[SCAN] zinc blende GaP, +2.4% equibiaxial strain in (001), other strain components zero: directionally averaged hole effective mass (harmonic mean) = 0.196 mₑ, strain energy E_s = 17.09 meV per atom, mean biaxial stress (tension positive) = 4.588 GPa [lab value: unstrained GaP (zincblende, F-43m): hole mass 0.5 m_e (300 K)]
[GGA-PBEsol] rock salt ZrC: V/N = 12.7 Å³ per atom [lab value: volume 12.98 Å³/atom (298 K, diffraction)]
[r²SCAN] H2O [Cmc21]: density ρ = 0.99 g/cm3, signed distance to the hull of all other phases (positive above) = -351 meV per atom, cohesive energy (E_coh) = 3.54 eV/atom [lab value: density 0.92 g/cm³ (ice XI (orthorhombic)); H2O (hexagonal, P63/mmc): cohesive energy 3.3365 eV per atom (0 K)]
[r2SCAN+rVV10] NaBa₃N [P6₃/mmc]: signed spin polarisation of the current (majority +, minority −) = 0.0 %, v_F (rms) = 4.15 10⁵ m/s, ω_p,min over all directions = 2.39 eV, bulk resistivity times mean free path, ρ_0λ = 30.3 10⁻¹⁶ Ω m², ρ_0λ along the optimal transport axis = 27.7 10⁻¹⁶ Ω m², ρ_0λ along the worst transport axis = 37.4 10⁻¹⁶ Ω m²
[r2SCAN+rVV10] Lu₂CSe [P6₃/mmc]: magnetization M = 0.00 Bohr magnetons per atom
[LDA] Mg₂Sb [Fm-3m]: lowest zone-center optical phonon frequency (negative if imaginary) = 172.2 cm⁻¹
[GGA-PBE] LaRh₃ [R-3m]: density ρ = 10.09 g/cm3, signed distance to the hull of all other phases (positive above) = 2 meV per atom, cohesive energy (E_coh) = 5.86 eV/atom, total DOS at the Fermi energy = 1.10 per eV per atom
[mBJ] cassiterite (SnO₂), +2.25% biaxial strain parallel to (001): average electron effective mass = 0.29 mₑ [lab value: unstrained SnO2 (P42/mnm): electron mass 0.3 m_e (density-of-states)]
[VASP (PBEsol)] ZnTe incorporating 10% CdTe and 10^17.9 phosphorus atoms per cm³, grown at 950 °C with anion share 0.48 under a hydrogen pressure of 10^−1 bar and subsequently heat-treated at 400 °C (remark: in holes, at the solubility limit): log10 doping limit (cm⁻³) = 20.04
[PET-MAD-S 1.6 (machine-learned potential)] InBPSb [R3m] (remark: without LO-TO splitting): highest Γ-point phonon frequency = 687 cm⁻¹
[r2SCAN+U] Tl3NiCl5 [Cmcm]: density ρ = 5.86 g/cm3
[GGA-PBEsol] delafossite AgInO₂, +3.6% biaxial strain parallel to (0001): lowest zone-center optical phonon frequency (negative if imaginary) = 87.34 cm⁻¹, κ_l,avg (300 K) = 14.99 W/mK, κ_L (⊥ c, 300 K) = 12.40 W/mK, lattice thermal conductivity parallel to c (300 K) = 20.18 W/mK, direction-averaged lattice contribution to the thermal conductivity at 300 K with every element isotopically pure = 15.07 W/mK
[PET-OMAD-S (machine-learned potential)] ordered Cd₀.₅Zn₀.₅O [P-4m2] (remark: without LO-TO splitting): highest Γ-point phonon frequency = 491 cm⁻¹
[r2SCAN+rVV10] SrCoOSe [R3m]: density ρ = 5.00 g/cm3, signed distance to the hull of all other phases (positive above) = 63 meV per atom, cohesive energy (E_coh) = 4.87 eV/atom
[HSE06 defect energies in mass action] 4H-SiC, doped with 10^18.4 cm⁻³ Al, grown at 1625 °C with anion share 0.9 (remark: in holes, at the solubility limit): log10 doping limit (cm⁻³) = 18.30
[GGA-PBEsol] bcc Li, under 1 GPa: bulk modulus = 17 GPa [lab value: Li (bcc, Im-3m) at ambient pressure: bulk modulus 11.8 GPa]
[PET-OMat-S+D3(BJ) (machine-learned potential)] BeZn₂S₃ [P3m1], +2% biaxial strain parallel to (10-10): V/N = 18.0 Å³ per atom
[r²SCAN] TlInS₂ [R-3m]: average energy of the polar LO modes = 25 meV
[GGA-PBEsol] cubic KTaO₃, -1.2% biaxial strain parallel to (001): strain energy E_s = 6.370 meV per atom, mean biaxial stress (tension positive) = -6.532 GPa
[GGA-PBE] TiSi, (010)-cut slab, ~8 Å thick: length of lattice vector a = 3.642 Å, b = 3.800 Å, mean nearest-neighbour (NN) spacing = 2.633 Å, thickness between the outermost atoms = 6.280 Å
[GGA-PBEsol] ordered Hf₀.₂₅Ti₀.₇₅N [Pm-3m]: isotropic aggregate V_P = 8.315 km/s, polycrystalline transverse sound velocity = 4.902 km/s, Θ_D (elastic) = 752.9 K
[r²SCAN] ThNH [F-43m]: bulk modulus = 153 GPa
[r²SCAN] WO3 [P212121]: electronic part of the relative permittivity (ε_el) = 4.41, lowest optical phonon frequency = 36 cm⁻¹, maximum zone-center phonon frequency with LO-TO splitting = 1005 cm⁻¹, largest principal refractive index = 2.10, largest principal Born effective charge of W = 12.47 e [lab value: WO3 (P21/c): electronic permittivity 5 (300 K)]
[r²SCAN] SrCu₄Sb₃ [P4/mmm]: density ρ = 7.00 g/cm3, signed distance to the hull of all other phases (positive above) = 71 meV per atom, cohesive energy (E_coh) = 3.37 eV/atom, total DOS at the Fermi energy = 0.30 per eV per atom